Simulation summary

CrNbO4 (Cmmm) by r²SCANh → band gap by r2SCANh 1.78 eV, excess of the least direct gap over the band gap by r2SCANh 0.03 eV [experiment: CrNbO4 (alloy, P42/mnm): band gap = 2.39 eV (UV-vis diffuse reflectance)]
K2Mn2OS2 (I4/mmm, tetragonal) by r²SCANh → band gap by r2SCANh 2.57 eV, excess of the least direct gap over the band gap by r2SCANh 0.76 eV